First-principles data

CuPtTeO6 (C2/c), at a temperature of 600 K by r²SCAN -> phonon frequency below which 50% of the heat is carried 70 cm⁻¹, phonon frequency below which 90% of the heat is carried 201 cm⁻¹
BaSc(AsO4)2 (C2/m) by HSE -> largest absolute integrated magnetization in any O atomic sphere 0.41 μB
Ti2NiZn (P4/mmm) by r²SCAN -> D(EF) 0.48 per eV per atom
amorphous Ge0.43Te0.38Se0.19 by r²SCAN+rVV10 (remark: a learned potential made the glass; this method failed its lab check; its conductivities tend to be low) -> κAF at room temperature 0.160 W/(m·K), Dth at room temperature 0.122 mm²/s
Cu3Se2/ZnTe (001) by r²SCAN with HSE06 band edges (remark: this method failed its lab check) -> barrier height ΦBn 1.55 eV, barrier height ΦBp 0.41 eV
Rb2NiIO6 (C2/m) by r²SCAN -> minimum I–O interatomic distance 1.86 angstrom, minimum Ni–O interatomic distance 1.90 angstrom, minimum Rb–O interatomic distance 3.04 angstrom
ScIn3 (I4/mmm) by DFT-LDA -> average volume per atom 21.5 Å3/atom; vs measured: ScIn3 (Pm-3m): volume 22.18 Å³/atom (diffraction)
ScV2Pt9 (P4/mmm) by r²SCAN -> electric field gradient Vzz at Sc 0.20 ×10²¹ V/m², scandium electric field gradient (EFG) asymmetry parameter 0.00, unsigned quadrupole coupling constant (QCC) of Sc 1.09 MHz, max. NQR freq. (Sc) 0.233 MHz, electric field gradient Vzz at V -0.27 ×10²¹ V/m², vanadium electric field gradient (EFG) asymmetry parameter 0.00
C4H14MoN2S4 (P-1) by r²SCAN+rVV10 -> energy above hull (E_hull) 60 meV per atom, cohesive energy 3.96 eV/atom, mass per unit volume 1.80 g/cc
TeSe2 (C2), at a temperature of 600 K by r²SCAN+rVV10 -> intragrain lattice thermal conductivity along a for a grain size of 100 nm 0.47 W/(m·K), b-axis lattice thermal conductivity of a single 100 nm grain 0.68 W/(m·K), grain-interior phonon thermal conductivity parallel to c at 100 nm grain size 1.5 W/(m·K)
hcp Mn (P63/mmc) by PET-OMAD-S (machine-learned potential) -> average volume per atom 10.3 Å3/atom; vs measured: Mn (I-43m): volume 12.21 Å³/atom (298 K, diffraction)
C5H6N6S4 (P-1) by r²SCAN+rVV10 -> Pugh ratio (K/G) 2.13, vl 3.67 km s⁻¹, transverse wave speed cT 1.97 km s⁻¹, average sound velocity 2.20 km s⁻¹, θD 288 K, κ_min 0.82 W/(m·K)